compound	space group	system	functional	volume per atom [Å³ per atom]	expt.
C10H18Br2N4Te2Sn	P-1	-	rVV10	12.2	-
Pt6AgAu	P4/mmm	under biaxial strain of +3% in the (001) plane	PET-OMat-S (machine-learned potential)	16.2	-
TaNbAl	I4mm	-	SOGGA	16.9	-
Sn3Si5C4Ge4	Cm	-	DFT-PBEsol	17.3	-
K2TbErTe4	P2/m	-	r2SCAN+rVV10	34.6	-
orthorhombic BiTaO4	-	-	DFT-r2SCAN	13.9	volume 13.72 Å³/atom (diffraction)
HfZrNiSi3	Pm	-	MACE-MPA-0 (machine-learned potential)	16.2	-
Ni2Pd2H	P4/mmm	-	DFT-PBEsol	10.6	-